crystal  symmetry  method  remark  result  lab value
(10-1)-oriented Li2Cr2O7 surface  P-1  HSE06, as a correction to r²SCAN+rVV10  about 0.7 eV less on a face of like energy; a learned potential puts a cut that couldn't be used 0.12 J/m² lower  surface ionization potential from the HSE06 hybrid functional 9.39 eV; HSE06 electron affinity of the most stable surface 5.56 eV  -
(110)-oriented zinc blende CdTe surface  F-43m  HSE06, as a correction to r²SCAN+rVV10  -  surface ionization potential from the HSE06 hybrid functional 5.74 eV; surface EA (HSE06) 4.16 eV  surface ionisation energy 5.79 eV (single crystal, (110) face, 1x1 surface); CdTe (zinc blende, F-43m): surface electron affinity 4.28 eV (300 K)
(001)-oriented NbTcO6 surface  P-421m  HSE06, as a correction to r²SCAN+rVV10  the crystal distorts in a learned potential  surface ionization potential from the HSE06 hybrid functional 8.59 eV; HSE06 electron affinity of the most stable surface 6.02 eV  -
(0001)-oriented MoS2 surface  P63/mmc  HSE06, as a correction to r²SCAN+rVV10  -  surface ionization potential from the HSE06 hybrid functional 5.48 eV; surface EA (HSE06) 4.25 eV  MoS2 (2H monolayer, P63/mmc): surface ionisation energy 6.02 eV (monolayer, UPS); MoS2 (P63/mmc): surface electron affinity 4 eV